Compound; Symmetry; System; Theory; Volume [Å³/atom]; experiment
Nb3F8; P-3m1; -; r²SCAN+rVV10; 13.5; -
NbTi3Sb2P2; P3m1; -; HSE06; 17.8; -
La2Ni3Ir; R-3m; -; r2SCAN; 16.9; -
HfAg2In; P2/m; -; PBEsol; 19.2; -
NbMo4Si; Amm2; +1% uniaxial strain parallel to [001]; r2SCAN; 15.5; -
As2Se3; P-3m1; -; vdW-DF3-opt2; 23.6; As2Se3 (P21/c): volume 25.62 Å³/atom (diffraction)
InGaTe2; P4/mmm; under 3 GPa pressure; r²SCAN+rVV10; 26.1; -
YHf3; P6_3/mmc; -; r2SCAN; 24.4; -
NbV2Si6; C222; -; r2SCAN; 13.2; -
VRhGa2; P4/mmm; -; r2SCAN; 14.1; -
MoNiAs2; P6_3/mmc; -; r2SCAN; 15.2; -
ScMgCu2; Fm-3m; -; r2SCAN; 16.0; -
PZT 75/25 (Pb4Zr3TiO12); P4/mmm; under 2 GPa pressure; PET-OMAD-S (machine-learned potential); 13.5; -
Al2TiO5; Pnma; -; r2SCAN; 11.2; -
Fe2IrB3; R32; -; r2SCAN; 8.9; -
Mg5Be7As8; Pm; -; r²SCAN+rVV10; 16.4; -
Ba3Mg2; P-3m1; -; PBEsol; 46.4; -
LiI2Br; P1; -; r²SCAN+rVV10; 32.5; -
Pd8CuAuIn6; I4/mmm; -1.5% uniaxial strain parallel to [100]; PBEsol; 16.4; -
TiVCu; P4/nmm; -; r2SCAN; 14.0; -
ZnAl2S4; P-3m1; -; r²SCAN+D3(BJ); 19.9; ZnAl2S4 (Fd-3m): volume 17.88 Å³/atom (diffraction)
alpha-yttrium disilicate; -; -; PET-OMAD-S (machine-learned potential); 11.8; volume 11.89 Å³/atom (diffraction)
dichromium boride (Cr2B); I4/mcm; -; r²SCAN+rVV10; 9.2; volume 9.67 Å³/atom (diffraction)
Sn2Ge2S2TeSe; Pm; -; LDA; 23.7; -